Calculated properties

Q: What does r2SCAN+U give for VFeLaCaO6 (Pc)?
A: The calculated energy gap is 0.97 eV.

Task: estimate the r2SCAN result for CoNi2B (Pnma).
Answer: calculated energy gap 0.00 eV

Task: estimate the r2SCAN+rVV10 result for C12H13Fe2NO6S2 (P-1).
Answer: calculated energy gap 2.44 eV

Q: What does HSE06 give for NbTlCsBr6 (C2/c)?
A: The calculated energy gap is 1.40 eV.

Q: What does HSE06 give for Ca3BrCl5 (Amm2)?
A: The calculated energy gap is 6.20 eV.

Task: estimate the HSE06 result for SnMgBi2O6 (R3).
Answer: calculated energy gap 4.25 eV

Q: What does r2SCAN give for CaPt2ZnAl (I-4m2)?
A: The calculated energy gap is 0.00 eV.

Task: estimate the HSE06 result for Cr2TaS6 (C2/m).
Answer: calculated energy gap 0.00 eV

In the lab, As2O3 (phase not stated) shows a band gap of 4.0 eV (approximate value).
Task: estimate the HSE06 result for As2O3 (I213).
Answer: calculated energy gap 2.89 eV

Q: What does HSE06 give for AlBa3Te4Br (I4/mcm)?
A: The calculated energy gap is 2.68 eV.

Task: estimate the HSE06 with spin-orbit coupling result for InScS3 (Cmc2_1).
Answer: calculated energy gap 2.67 eV

In the lab, Ca3SiO (Pnma) shows a band gap of 0.87 eV (powder, diffuse reflectance).
Task: estimate the HSE06 result for Ca3SiO (Pm-3m).
Answer: calculated energy gap 0.46 eV